Simulation summary

With r²SCAN, we obtain for the Ba-Mg-Ir-Zn compound Ba6MgIrZn in Immm (no spin) a density of 4.78 g/cc, an energy of cohesion of 2.59 eV per atom and a Fermi-level density of states of 1.23 per eV per atom.

Calculations on cobalt boride (CoB2) in P6/mmm with GGA-PBE yield a computed bandgap energy of 0.0 eV.

Calculations on the Sc-Zr-Ru-Cu compound ScZr2Ru2Cu in P-3m1 (wavelength: 633, thickness: 10) with PBE, from the optical spectrum yield a conduction-electron plasma energy of 4.25 eV.

With r²SCAN, of the electrons alone, at long wavelengths, we obtain for cesium lithium zirconium telluride (CsLiZrTe3) in Cmcm a real part of the refractive index of 3.047 and a n_max − n_min of 1.228.

With isotropic Eliashberg theory in PBEsol, we obtain for titanium aluminum antimonide (Ti2AlSb3) in P-4m2 an isotropic Migdal–Eliashberg critical temperature of 0.0 K.

Calculations on B2N2Zn in R-3m with r²SCAN+rVV10 yield a density of 3.59 g/cc, an energy of cohesion of 5.84 eV per atom and a Fermi-level density of states of 0.067 per eV per atom.

With GGA-PBEsol, we obtain for KAcTe2 in R-3m a density of 5.41 g/cc.

With PET-OMat-S (machine-learned potential), we obtain for tetragonal C2La (+2.4% biaxial strain in the (001) plane) an E_strain of 10.96 meV per atom and a ⟨σ∥⟩ (tension positive) of 3.975 GPa.

With PBEsol on HSE06 bands+SOC, we obtain for scandium indium nitride (ScInN2) in P-4m2 (+1% biaxial strain in the (001) plane) a 300 K electron mobility averaged over x, y and z of 625.4 cm2/V·s, a 300 K electron mobility averaged within the strain plane of 685.2 cm2/V·s, a μe,⊥(300 K) along the strain-plane normal of 505.8 cm2/V·s, a one-third of the trace of the hole mobility tensor at 300 K of 41.32 cm2/V·s, an average hole mobility in the strained plane at 300 K of 38.86 cm2/V·s and a μh (300 K, perpendicular to the strained plane) of 46.23 cm2/V·s.

With r²SCAN, we obtain for nickel boride (Ni5B) in Cmcm an average volume per atom of 10 Å3/atom.

Calculations on scandium tin selenide (Sc2SnSe4) in Pnma with r²SCAN yield a high-frequency dielectric constant ε∞ of 10.53.

Calculations on N2SiZn in R3m (+0.75% biaxial strain in the (0001) plane) with PBE+D3(BJ) yield a length of lattice vector a of 3.080 Å, a c lattice constant of 15.54 Å, a density of 4.740 g/cc, a mean nearest-neighbor separation of 1.785 Å, a minimum first-shell distance around Si of 1.655 Å and a maximum first-shell bond length around silicon of 1.655 Å.

With GFN1-xTB (tight binding), we obtain for zinc-blende AlAs in F-43m (+1.5% biaxial strain in the (110) plane, other dimensions held) (remark: without LO-TO splitting) a highest phonon wavenumber at q = 0 (without LO–TO splitting) of 321 1/cm. In the lab, unstrained AlAs (zinc blende, F-43m) shows a highest zone-centre phonon of 363 cm⁻¹ (Raman).

Calculations on potassium lithium tantalum oxide (KLiTa2O6) in R3 (+1.5% biaxial strain in the (0001) plane) with GGA-PBE yield a computed minimum vertical band gap of 2.680 eV.

With Boltzmann equation in PET-MAD (on a structure that the potential relaxed and DFT didn't), we obtain for potassium rhodium oxide (KRhO2) in P63/mmc (temperature: 300) a cutoff MFP giving half of the total lattice thermal conductivity at 300 K by the BTE with a machine-learned force field of 59.3 nm.

Calculations on rubidium palladium telluride (Rb2PdTe2) in Immm with r²SCAN+rVV10 yield a formation energy of -0.9 eV per atom.

Calculations on BiReO4 in Cmcm with r²SCAN yield an average volume per atom of 13 Å3/atom. In experiments on it, the volume is 13.20 Å³/atom (diffraction).

With r²SCAN, we obtain for a 2D form of tin selenide (SnSe2) (remark: without LO-TO splitting) a highest phonon wavenumber at q = 0 (without LO–TO splitting) of 261 1/cm.

Calculations on strontium cadmium silicide (Sr4Cd3Si5) in P-6m2 with r²SCAN yield a G-modulus of 30 GPa and an elastic modulus of 74 GPa.

With r²SCAN, we obtain for barium gallium hydride (BaGaH) in R-3m a formation energy of -0.6 eV per atom.

With GGA-PBEsol, we obtain for chromium silicide (CrSi2) in P6422 a minimum optical phonon frequency ω_min at the Γ point (imaginary modes negative) of 205.3 1/cm, a lattice thermal conductivity (κxx + κyy + κzz)/3 at 300 K of 24.75 W/m·K, a lattice thermal conductivity perpendicular to the c axis at 300 K of 22.01 W/m·K, a lattice contribution to the c-axis thermal conductivity at 300 K of 30.22 W/m·K and a direction-averaged lattice contribution to the thermal conductivity at 300 K with every element isotopically pure of 26.20 W/m·K. In experiments on it, the thermal conductivity is 10.6 W/(m K) (293 K), the thermal conductivity is 10.5 W/(m K) (single crystal, in the basal plane, 300 K, less the electrons' part) and the thermal conductivity is 14.5 W/(m K) (single crystal, along c, 300 K, less the electrons' part).

With PBEsol+DMFT at 600 K with a fixed double counting, paramagnetic, we obtain for the Fe-Rh-Ga compound Fe7Rh2Ga in P4/mmm (double counting: fixed, kelvin: 600) a DMFT gap in the paramagnetic phase of 0.0 eV, a maximum persistent local magnetic moment along one axis in the paramagnetic state (DMFT) of 2.6 Bohr magnetons and a maximum DMFT instantaneous local moment √⟨m_z²⟩ of 2.79 Bohr magnetons.

Calculations on Mg2SiSe4 in Fd-3m with PET-OMAD-S+D3(BJ) (machine-learned potential) yield a minimum optical phonon frequency ω_min at the Γ point (imaginary modes negative) of 68.44 1/cm.

Calculations on calcium platinum rhodium oxide (Ca2PtRhO6) in P21/m with r²SCAN yield a transport spin polarization for the optimal current direction of 0.0 %, a max. AM spin splitting of 0.00 eV, an average AM spin splitting of 0.000 eV and an altermagnetic (AM) stabilisation energy ΔE = min(E_non-AM) − min(EAM) of -5.5 meV per magnetic atom.